{"formula": "tetragonal LiOH (lithium hydroxide)", "sg": "P4/nmm, No. 129", "experiment": "density = 1.5 g/cm³ (298 K), cohesive energy = 1111.1 kJ/mol (298.15 K, atomisation enthalpy at 298 K)", "xc": "r2SCAN meta-GGA", "calculated density [g cm⁻³]": 1.51, "E_hull (compound itself excluded from the hull) [meV atom⁻¹]": -74, "cohesive energy of the solid [eV/atom]": 3.89}
{"formula": "B2 RuAl", "sg": "Pm-3m", "experiment": "volume = 13.39 Å³/atom (diffraction)", "xc": "MACE-MPA-0 (machine-learned potential)", "volume per atom [A^3/atom]": 14}
{"formula": "Sb2O3", "sg": "C2/c", "experiment": "Sb4O6 (phase not stated): formation enthalpy = -344 kcal/mol (298 K)", "xc": "r2SCAN meta-GGA", "formation energy per atom [eV/atom]": -1.4}
{"formula": "RuMo", "sg": "R-3m", "xc": "GGA-PBEsol", "lowest optical-branch frequency at the BZ center (negative for an imaginary mode) [cm^-1]": 113.8, "basal-plane resistivity due to electron-phonon scattering at 300 K [uOhm cm]": 13.56, "ρ_ph(300 K) along c [uOhm cm]": 19.59, "total EPC strength λ": 1.075, "mean free path l_e of conduction electrons at 300 K [nm]": 4.145}
{"formula": "tetragonal FeGaSb2", "sg": "I-42d, No. 122", "xc": "r2SCAN meta-GGA", "volume per atom [A^3/atom]": 28}
{"formula": "trigonal Mg3Zn2CdO6(10-10) surface", "sg": "P31m, No. 157", "case": "14.9 Å film", "xc": "HSEsol", "calculated minimum vertical band gap [eV]": 3.133}
{"formula": "Nb7Bi", "sg": "Pm-3", "xc": "r2SCAN meta-GGA", "formation energy per atom [eV/atom]": 0.0}
{"formula": "tetragonal ordered Cd0.5Zn0.5Se", "sg": "P-4m2, No. 115", "case": "-3% uniaxial strain along [001]", "xc": "PET-OMAD-S (machine-learned potential)", "volume per atom [A^3/atom]": 25}
{"formula": "wurtzite CdS", "sg": "P63mc", "case": "(10-10) surface, 7.3 Å film", "experiment": "bulk CdS (greenockite, P63mc): band gap = 2.4 eV", "xc": "HSE06@PBE", "calculated minimum vertical band gap [eV]": 2.467}
{"formula": "rhombohedral K3AuPo2", "sg": "R-3c, No. 167", "case": "gap: own, wavelength: 589, thickness: 500", "xc": "r2SCAN+rVV10", "calculated optical absorption edge minus bandgap [eV]": 0.39, "calculated Kane energy at the minimum direct band gap [eV]": 0.00, "polarization-dependent absorption edge shift [eV]": 0.31, "α(589 nm) [per μm]": 0.01, "photovoltaic efficiency limit for an absorber thickness of 500 nm [%]": 14.4, "refractive index at 589 nm": 2.79}
{"formula": "rhombohedral Pb2ScSbO6 (lead scandium antimonate)", "sg": "R3, No. 146", "xc": "r2SCAN meta-GGA", "electron band mass [mₑ]": 0.40}
{"formula": "tetragonal TlCu2Te2", "sg": "I4/mmm, No. 139", "xc": "r2SCAN meta-GGA", "magnetic moment per atom [Bohr magnetons per atom]": 0.0}
{"formula": "tetragonal Zr3Te2", "sg": "I4/mmm, No. 139", "xc": "r2SCAN+rVV10", "magnetic moment per atom [Bohr magnetons per atom]": 0.0}
{"formula": "wurtzite boron phosphide", "experiment": "BP (F-43m): volume = 11.77 Å³/atom (diffraction)", "xc": "PET-OMAD-S (machine-learned potential)", "volume per atom [A^3/atom]": 12}
{"formula": "cubic sodium tetraselenophosphate", "xc": "r2SCAN+rVV10", "volume per atom [A^3/atom]": 24}
{"formula": "monoclinic LiCu2TaO4", "sg": "C2/c, No. 15", "xc": "r2SCAN meta-GGA", "calculated density [g cm⁻³]": 6.74, "E_hull (compound itself excluded from the hull) [meV atom⁻¹]": 52, "cohesive energy of the solid [eV/atom]": 5.55}
{"formula": "tetragonal ThZnPN", "sg": "P4/nmm, No. 129", "xc": "r2SCAN meta-GGA", "formation energy per atom [eV/atom]": -1.3}
{"formula": "tetragonal BaAu2GeSe4", "sg": "P-421c, No. 114", "xc": "r2SCAN+rVV10, averaged at 300 K", "mean hole effective mass m_h* [mₑ]": 1.46}
{"formula": "monoclinic K3P4F3", "sg": "P2/m, No. 10", "xc": "r2SCAN+rVV10", "volume per atom [A^3/atom]": 18}
{"formula": "rhombohedral NbTiN2", "sg": "R3m, No. 160", "xc": "r2SCAN meta-GGA", "calculated bandgap [eV]": 0.0}
{"formula": "cubic B4AsN3", "sg": "P-43m, No. 215", "xc": "GGA-PBEsol", "volume per atom [A^3/atom]": 8}
{"formula": "hexagonal Sc2InN", "sg": "P63/mmc, No. 194", "xc": "r2SCAN+rVV10", "solar-weighted absorptance of a planar surface [%]": 48, "plasmonic quality factor −ε_1/ε_2 at 633 nm": 0.00, "reflectance (633 nm) [%]": 51}
{"formula": "K4IrO4", "sg": "C2/m", "xc": "r2SCAN meta-GGA", "formation energy per atom [eV/atom]": -1.4}
{"formula": "chalcopyrite CuBSe2", "sg": "I-42d", "xc": "r2SCAN+rVV10", "calculated density [g cm⁻³]": 5.77, "E_hull (compound itself excluded from the hull) [meV atom⁻¹]": 33, "cohesive energy of the solid [eV/atom]": 4.15}
{"formula": "orthorhombic KMn2SnO6", "sg": "Cmcm, No. 63", "xc": "GGA-PBE", "maximum local magnetic moment [μ_B]": 3.05, "magnetization [T]": 0.07, "energy change from FM to the most stable non-FM ordering [meV per magnetic atom]": -28}
{"formula": "hexagonal MnPdAs", "sg": "P-62m, No. 189", "xc": "r2SCAN meta-GGA", "rms Fermi velocity [10⁵ m/s]": 5.01, "majority-minus-minority spin difference in the squared Drude plasma frequency Δ(ω_p²) [eV²]": 8.7}
{"formula": "GeC", "sg": "R-3m", "case": "+2.4% biaxial strain in the (0001) plane", "xc": "GGA-PBEsol", "calculated minimum vertical band gap [eV]": 1.181}
{"formula": "tetragonal SrNi2Ge2(103) surface", "sg": "I4/mmm, No. 139", "case": "no spin", "xc": "r2SCAN+rVV10", "WF [eV]": 3.6}
{"formula": "orthorhombic BaMgH4", "sg": "Cmcm, No. 63", "xc": "r2SCAN meta-GGA", "magnetic moment per atom [Bohr magnetons per atom]": 0.0}
{"formula": "wurtzite MgSe", "sg": "P63mc", "case": "+1% biaxial strain in the (0001) plane", "xc": "GLLB-SC", "hole effective mass (harmonic mean over directions) [mₑ]": 0.599}
{"formula": "rhombohedral aluminum carbide", "case": "+1% biaxial strain in the (0001) plane", "experiment": "unstrained Al4C3 (R-3m): volume = 11.42 Å³/atom (diffraction)", "xc": "GGA-PBE", "volume per atom [A^3/atom]": 12}
{"formula": "rhombohedral LaMgFeH7", "sg": "R-3m, No. 166", "xc": "r2SCAN meta-GGA", "calculated density [g cm⁻³]": 4.06, "E_hull (compound itself excluded from the hull) [meV atom⁻¹]": 6, "cohesive energy of the solid [eV/atom]": 3.09}